{"formula": "Rb3YBi2S6", "sg": "C2/m", "xc": "r²SCAN shifted to the HSE06 gap + spin-orbit coupling", "calculated excess of the optical onset over the energy gap [eV]": 0.27, "E_onset (direct absorption, α = 10/μm) [eV]": 2.58, "direct absorption coefficient at 589 nm [per μm]": 0.00, "ideal PCE at 0.5 μm absorber thickness (direct transitions only) [%]": 13.2}
{"formula": "SrZn11", "sg": "I41/amd", "case": "(210)-oriented surface, outermost layer Zn, subsurface 3 Zn", "xc": "r²SCAN", "electron work function [eV]": 3.71}
{"formula": "NaClF6", "sg": "R-3", "xc": "HSE06+BSE", "binding energy Eb of the lowest-energy direct exciton [eV]": 2.296, "energy of the lowest optically active exciton [eV]": 2.691, "strong-absorption onset (α = 10 μm⁻¹) [eV]": 2.596}
{"formula": "C40 WSi2", "xc": "HSE06 + spin-orbit coupling", "a-axis Seebeck coefficient αa (undoped, T = 300 K) [μV/K]": -80, "a-axis Seebeck coefficient αa (undoped, T = 600 K) [μV/K]": -77, "a-axis Seebeck coefficient αa (undoped, T = 900 K) [μV/K]": -62, "Seebeck tensor component Scc at room temperature without doping [μV/K]": -11, "Seebeck tensor component Scc at 600 K without doping [μV/K]": 43, "Seebeck tensor component Scc at 900 K without doping [μV/K]": 92}
{"formula": "C4H12CoO9", "sg": "Cc", "xc": "r²SCAN+U+rVV10", "C46 [GPa]": 5.1}
{"formula": "CaH2", "sg": "Fm-3m", "xc": "GGA-PBEsol", "Debye temperature (elastic) [K]": 597.3}
{"formula": "CsAsBrF3", "sg": "P-1", "xc": "HSE", "calculated direct gap Eg^dir [eV]": 5.32, "calculated electronic band gap Eg with SOC included [eV]": 5.23}
{"formula": "Ag2CdGeTe3Se", "sg": "Cm", "xc": "r²SCAN + spin-orbit coupling", "remark": "The undoped crystal's own electrons and holes change the coefficient by 10 μV/K or more up to 10¹⁸ per cm³ at 300 K, up to 10¹⁹ at 600 K and up to 10²⁰ at 900 K, and the second set's often at heavier doping and lower temperature too. Those values, of which some even have their sign reversed, hang on the gap, and on giving electrons and holes the same relaxation time. r2SCAN usually makes a gap too narrow. HSE06 gives these bands a gap of 0.50 eV", "undoped electrical conductivity over relaxation time at room temperature [×10¹⁸ per Ω m s]": 0.045, "undoped electrical conductivity over relaxation time at 600 K [×10¹⁸ per Ω m s]": 0.50, "undoped electrical conductivity over relaxation time at 900 K [×10¹⁸ per Ω m s]": 1.6}
{"formula": "Ac2Mg6Si3", "sg": "P-62m", "xc": "r²SCAN", "Ac 6d partial density of states at the Fermi level per eV per Ac atom": 0.22, "Ac 5f partial density of states at the Fermi level per eV per Ac atom": 0.026, "Si 3p partial density of states at the Fermi level per eV per Si atom": 0.060}
{"formula": "HoErOs2B4", "sg": "P21/m", "case": "(10-1)-oriented surface", "xc": "r²SCAN+rVV10", "E_surf [J m⁻²]": 2.38}
{"formula": "La2ScTiO6", "sg": "P21/c", "xc": "r²SCAN+U", "3d orbital population per Ti atom (occupied states)": 2.1, "band center ε_3d − E_VBM of occupied Ti states [eV]": -3.54, "2p orbital population per O atom (occupied states)": 4.9, "band center ε_2p − E_VBM of occupied O states [eV]": -4.65}
{"formula": "Li2BiPuS4", "sg": "P2/m", "xc": "r²SCAN", "6s orbital population per Bi atom (occupied states)": 2.0, "band center ε_6s − E_VBM of occupied Bi states [eV]": -10.32, "6p orbital population per Bi atom (occupied states)": 2.1, "6d orbital population per Pu atom (occupied states)": 2.1, "5f orbital population per Pu atom (occupied states)": 5.3, "band center ε_5f − E_VBM of occupied Pu states [eV]": -0.55}
{"formula": "Cs3MgH5", "sg": "I4/mcm", "xc": "r²SCAN", "hole Fröhlich mass [m_e]": 0.89, "electron Fröhlich mass [m_e]": 1.0}
{"formula": "Cs2Cd2Te2Se", "sg": "C2/m", "xc": "r²SCAN+rVV10", "calculated direct gap Eg^dir [eV]": 1.84, "calculated electronic band gap Eg with SOC included [eV]": 1.69}
{"formula": "V5Te8", "sg": "C2/m", "case": "(001)-oriented surface, outermost layer a half layer of V, subsurface Te", "xc": "r²SCAN+rVV10", "mean tensile surface stress (τ11 + τ22)/2 [N/m]": 0.0}
{"formula": "InP/In0.5625Al0.4375P0.9375Sb0.0625 heterostructure, (001) orientation, at the in-plane lattice constant of InP", "xc": "HSE06 + spin-orbit coupling", "valence band discontinuity ΔEv (positive if higher in the first layer) [eV]": -0.031, "calculated band gap Eg of the first layer [eV]": 1.384}
{"formula": "In3SnBi", "sg": "P21/m", "xc": "r²SCAN+rVV10", "C46 [GPa]": 0.5}
{"formula": "CsLiCl2", "sg": "P4/nmm", "xc": "r²SCAN+rVV10", "C11 [GPa]": 36.0, "C12 [GPa]": 29.8, "C13 [GPa]": 6.2, "C33 [GPa]": 44.2, "C44 [GPa]": 4.4, "C66 [GPa]": 27.9}
{"formula": "3C-SiC", "case": "Zr_i diffusion, doubly positive", "xc": "r²SCAN", "remark": "If the spin changes on the way, to 2 unpaired electrons, the barrier in r2SCAN could be as low as 1.84 eV", "migration barrier in all three dimensions [eV]": 1.96}
{"formula": "CaLaY2Te4", "sg": "P2/m", "xc": "r²SCAN+rVV10", "C44 [GPa]": 50.6, "C55 [GPa]": 49.5, "C66 [GPa]": 33.1, "C15 [GPa]": -23.2, "C25 [GPa]": 25.1, "C35 [GPa]": 0.2}
{"formula": "ilmenite-type LiNbO3", "sg": "R-3", "experiment": "LiNbO3 (rhombohedral, R3c): formation enthalpy = -1342 kJ/mol, or -2.782 eV/atom (powder, 298 K, oxide melt solution calorimetry with thermochemical cycle)", "xc": "optB86b-vdW", "heat of formation [eV atom⁻¹]": -2.71}
{"formula": "SnAu2F8", "sg": "P-1", "case": "nanosheet, layer count 2", "xc": "LDA", "CBM depth below vacuum [eV]": 7.37}
{"formula": "Y2NiC4", "sg": "Ibam", "xc": "r²SCAN", "intensity reflection coefficient at 450 nm [%]": 40, "intensity reflection coefficient at 550 nm [%]": 41, "intensity reflection coefficient at 633 nm [%]": 42, "intensity reflection coefficient at 650 nm [%]": 42}
{"formula": "Li2ZnSnSe4", "sg": "Pc", "case": "Zn_Sn", "xc": "r²SCAN with HSE06 band edges", "remark": "further charges may be stable", "emission FWHM at room temperature for electron capture in charge state -1 [eV]": 0.43}